* Ag₂Cu₇Ca₉ (Pmmm, #47): r2SCAN meta-GGA V/N 26.6 Å³ per atom
* cubic barium fluoride (Fm3̄m, #225): DFT (PBE) V/N 20.5 Å³ per atom; vs experimental value: volume = 19.86 Å³/atom (diffraction)
* rock-salt SrSe (Fm-3m), -2.4% uniaxial strain along [110]: DFT-LDA V/N 28.5 Å³ per atom; vs experimental value: unstrained SrSe (Fm-3m): volume = 30.23 Å³/atom (diffraction)
* MoTaCN (P3m1, #156): DFT (PBEsol) V/N 10.5 Å³ per atom
* potassium fluoride (Fm3̄m, #225): PBEsol+D3 V/N 18.3 Å³ per atom; vs experimental value: volume = 19.11 Å³/atom (diffraction)
* L12 Cu₃Pd (Pm3̄m, #221), +0.8% biaxial strain in the (001) plane: r2SCAN meta-GGA V/N 12.4 Å³ per atom; vs experimental value: unstrained Cu3Pd (Pm-3m): volume = 12.56 Å³/atom (diffraction)
* B2 ruthenium aluminide (Pm3̄m, #221), -3% biaxial strain in the (001) plane: PET-OMAD-S (machine-learned potential) V/N 12.8 Å³ per atom; vs experimental value: unstrained RuAl (Pm-3m): volume = 13.39 Å³/atom (diffraction)
* SiAs₂O₅ (P4̄2₁m, #113): r²SCAN+rVV10 V/N 16.2 Å³ per atom
* cubic rubidium telluride, -3% uniaxial strain along [001]: DFT-LDA V/N 46.4 Å³ per atom
* Sn₄MgLi₃ (P4/mmm, #123): DFT (PBEsol) V/N 21.0 Å³ per atom
* BaSn (Cmcm): r2SCAN meta-GGA V/N 40.0 Å³ per atom; vs experimental value: volume = 38.53 Å³/atom (diffraction)
* CeCaF₆ (Pmma, #51), no spin: r2SCAN meta-GGA V/N 12.6 Å³ per atom
* Zr2N2S (P-3m1), at 4 GPa: WC V/N 14.0 Å³ per atom; vs experimental value: Zr2N2S (P-3m1) at ambient pressure: volume = 14.43 Å³/atom (diffraction)
* Ir₃TiZr₄Sc₂ (P4/mbm, #127): r2SCAN meta-GGA V/N 20.4 Å³ per atom
* GeSiC2 (P-4m2), +0.5% uniaxial strain along [001]: DFT (PBEsol) V/N 11.1 Å³ per atom
* cadmoselite (cadmium selenide): r2SCAN meta-GGA V/N 28.9 Å³ per atom; vs experimental value: volume = 28.05 Å³/atom (diffraction)
* silicon: LAK V/N 20.4 Å³ per atom; vs experimental value: volume = 20.02 Å³/atom (300 K, diffraction)
* alpha-tin (Fd3̄m, #227), +1% uniaxial strain along [111]: r2SCAN meta-GGA V/N 35.6 Å³ per atom; vs experimental value: unstrained Sn (Fd-3m): volume = 34.19 Å³/atom (diffraction)
* Ba₂Ge₂HF (R3m, #160): r2SCAN meta-GGA V/N 24.0 Å³ per atom
* B2 RuZr, at 2 GPa: DFT (PBE) V/N 17.3 Å³ per atom; vs experimental value: RuZr (Pm-3m) at ambient pressure: volume = 17.16 Å³/atom (diffraction)
* Au (Fm-3m): DFT (PBEsol) V/N 17.0 Å³ per atom; vs experimental value: volume = 16.96 Å³/atom (diffraction)
* CsAgCl3 (I4/mmm): HSE06+D3 V/N 27.7 Å³ per atom; vs experimental value: volume = 28.23 Å³/atom (diffraction)
* CuIr (P6̄m2, #187): PET-OMat-S (machine-learned potential) V/N 13.5 Å³ per atom
* Ru₂Ba₂Ge (Immm, #71): DFT (PBEsol) V/N 24.0 Å³ per atom
* antifluorite sodium selenide (Fm3̄m, #225), at 1 GPa: DFT-LDA V/N 23.6 Å³ per atom; vs experimental value: Na2Se (Fm-3m) at ambient pressure: volume = 26.31 Å³/atom (diffraction)
* Ge₂SiC (P4̄m2, #115): PET-OMat-S (machine-learned potential) V/N 16.8 Å³ per atom
* β1-ZnNi (P4/mmm, #123): r2SCAN meta-GGA V/N 11.6 Å³ per atom; vs experimental value: volume = 12.19 Å³/atom (diffraction)
* Cu₄Ca₃Ge (I4/mcm, #140): r2SCAN meta-GGA V/N 21.6 Å³ per atom
* PdK₂C₄ (P3̄m1, #164): r2SCAN meta-GGA V/N 24.8 Å³ per atom
* barium squarate (P4/mcc, #124): r2SCAN meta-GGA V/N 14.9 Å³ per atom; vs experimental value: BaC4O4 (I4/mcm): volume = 13.94 Å³/atom (diffraction)
* ZnBa₂Cl₆ (Pc, #7): r²SCAN+rVV10 V/N 26.8 Å³ per atom
* MoZnGa2 (I4/mmm): r2SCAN meta-GGA V/N 14.6 Å³ per atom